Computed values

Q: What does PBEsol, of the electrons alone, at long wavelengths give for ordered K0.5Na0.5N3 in P4/mcc, No. 124?
A: The refractive index is 1.648 and the birefringence Δn is 0.270.

Q: What does a calculation of effective masses (r²SCAN on HSE06's structure, without spin-orbit coupling) give for Sr2PbO4 (strontium orthoplumbate) in I4/mmm, No. 139?
A: The ⟨mh*⟩ is 0.97 m_0, the DOS effective mass of electrons mde is 0.42 m_0, the m*e along the lightest axis is 0.43 m_0, the electron effective mass in the heaviest direction is 0.43 m_0, the interband spacing to the next-higher band at the electron band edge is 2.77 eV and the valence-band DOS effective mass is 2.64 m_0.

Q: What does r²SCANh give for AsCl5 in Pmmn?
A: The formation energy per atom is -0.58 eV atom⁻¹.

Task: estimate the PET-OMAD-S (machine-learned potential) result for LuNbO4 in I41/amd.
Answer: softest optical mode frequency at q = 0 (negative if unstable) -68.04 1/cm

Task: estimate the r²SCAN+rVV10 result for Na2PtTe2 in Immm, No. 71.
Answer: volume 27.3 Å^3/atom

Task: estimate the MACE-MPA-0+D3(BJ) (machine-learned potential) result for MgZn4O5 in R3m (+1.5% biaxial strain in the (0001) plane).
Answer: elastic strain energy 4.125 meV per atom and mean in-plane normal stress in the tension-positive convention 3.590 GPa

Task: estimate the r2SCAN result for LaCu2AuSi in I4mm.
Answer: shear modulus 22 GPa and modulus of elasticity 63 GPa

Q: What does r2SCAN give for BaSi6N8 in Imm2, No. 44?
A: The density is 3.86 g cm⁻³, the energy relative to competing phases is -12 meV per atom and the E_coh per atom is 5.88 eV atom⁻¹.

When BaGeOS2 (P212121) is measured, the density is 3.848 g/cm³ (orthorhombic, calculated from X-ray cell).
Task: estimate the r²SCAN+rVV10 result for BaGeOS2 in P212121, No. 19.
Answer: density 3.95 g cm⁻³, energy relative to competing phases -1 meV per atom and E_coh per atom 4.85 eV atom⁻¹

Q: What does r2SCAN give for RbCd2As2H in I4mm?
A: The magnetic moment per atom is 0.00 μ_B/atom.

Q: What does r2SCAN give for CsCl-type TiRu (remark: without LO-TO splitting)?
A: The ω_max(Γ) is 228 1/cm.

Q: What does rVV10 give for ordered W0.25Mo0.75Te2 in P-6m2, No. 187 (+2% strain applied along the [1-100] axis)?
A: The hole eff. mass (directional harmonic avg.) is 1.465 m_0, the elastic strain energy is 3.350 meV per atom and the uniaxial stress (+ tensile, − compressive) is 1.990 GPa.

Q: What does r2SCAN give for TlAu3S2 in C2/m, No. 12?
A: The hole eff. mass (directional harmonic avg.) is 0.747 m_0.

Task: estimate the PBEsol, harmonic result for CsBa2LuS4 in Cmmm, No. 65.
Answer: PBEsol frequency of the lowest zone-center optical mode (imaginary given as negative) 49 1/cm, ω_max(Γ) (PBEsol, no NAC) 255 1/cm, min ωph(q) over cell-doubling q (PBEsol, < 0 if imaginary) 37 1/cm, most negative phonon frequency (PBEsol, 0 if no imaginary modes) 0 1/cm, upper edge of the PBEsol phonon spectrum 266 1/cm and centroid of the PBEsol phonon density of states 139 1/cm

In the lab, Nb3Ga (Pm-3n) shows a volume of 17.21 Å³/atom (diffraction).
Task: estimate the PBE result for A15 Nb3Ga in Pm-3n, No. 223.
Answer: volume 17.3 Å^3/atom

Task: estimate the PBE+SOC result for B1 barium monotelluride.
Answer: computed energy band gap 1.29 eV

As measured, CsCoO2 (Cmce) has a Néel temperature of 423.7 K (by muon-spin relaxation).
Task: estimate the r²SCAN linear response, Monte Carlo result for CsCoO2 in I-42d, No. 122.
Answer: Néel point calculated by the linear-response method 539 K

Task: estimate the r²SCAN+rVV10 result for Tl4V2O7 (thallium pyrovanadate) in P63mc, No. 186.
Answer: magnetic moment per atom 0.00 μ_B/atom

Q: What does HSE06 give for Y3O4Br in R-3m?
A: The computed lowest direct bandgap is 4.79 eV.

Experimentally, unstrained Cd (hcp, P63/mmc) has a resistivity of 6.8 μΩ cm (293 K).
Q: What does PBEsol give for hcp Cd in P63/mmc (-0.8% uniaxial strain along [0001])?
A: The electron-phonon resistivity at 300 K is 9.3 micro-ohm cm.

Q: What does r2SCAN give for CaAlSiH in P3m1, No. 156?
A: The maximum thickness-extensional electromechanical coupling coefficient k_t² is 7.6 %, the maximum longitudinal piezoelectric charge constant is 16.2 pC/N, the piezoelectric coefficient e33 along the direction of its maximum is 1.03 C/m², the maximum e31,f is 0.61 C/m², the highest longitudinal piezoelectric g coefficient is 79.9 mV m/N and the maximum energy harvesting figure of merit e31,f²/ε is 2.0 GPa.

Task: estimate the PBE result for ordered CGe0.5Si2.5 in Cm, No. 8.
Answer: softest optical mode frequency at q = 0 (negative if unstable) 106.3 1/cm

In experiments on Zr2Ni (I4/mcm) at ambient pressure, the volume is 18.32 Å³/atom (diffraction).
Task: estimate the PBE result for Zr2Ni in I4/mcm (at 1.5 GPa).
Answer: volume 18.2 Å^3/atom

Q: What does PBE give for Ta2AlB6 in P6/mmm?
A: The volume is 9.1 Å^3/atom.

Task: estimate the r2SCAN result for Heusler Ni2ZnGe.
Answer: density 8.99 g cm⁻³, energy relative to competing phases 48 meV per atom, E_coh per atom 3.87 eV atom⁻¹ and electronic DOS g(EF) 0.44 per eV per atom

Task: estimate the r2SCAN result for K3Ta3O6(BO3)2 in P-62m.
Answer: static k value 41.4

Task: estimate the r2SCAN result for ThCo2Zn2 in I4/mmm, No. 139.
Answer: highest magnetic moment on any atom 1.37 μ_B, net magnetization 0.00 T, modulus of the electron spin polarization P(EF) 0.0 % and E(lowest non-FM order) − E(FM) -47 meV per magnetic atom

Task: estimate the G₀W₀@r²SCAN (with r²SCAN's spin-orbit coupling added) result for CsSrAs in Pnma, No. 62.
Answer: computed direct bandgap Eg,dir (G0W0 with SOC) 2.70 eV and computed offset of the smallest direct gap above the band gap in G0W0 with SOC 0.06 eV

Q: What does PET-OMAD-S (machine-learned potential) give for matlockite-type BaFI?
A: The softest optical mode frequency at q = 0 (negative if unstable) is 60.62 1/cm.

Q: What does r2SCAN give for LaPtIn2 in Cmcm?
A: The density is 9.38 g cm⁻³, the energy relative to competing phases is 33 meV per atom, the E_coh per atom is 4.47 eV atom⁻¹ and the electronic DOS g(EF) is 0.55 per eV per atom.

Task: estimate the HSE06 result for CsInBr4 in Pnma.
Answer: computed energy band gap 4.19 eV

Q: What does r²SCAN+rVV10 give for K2WSe4 in Pnma (remark: without LO-TO splitting)?
A: The ω_max(Γ) is 330 1/cm.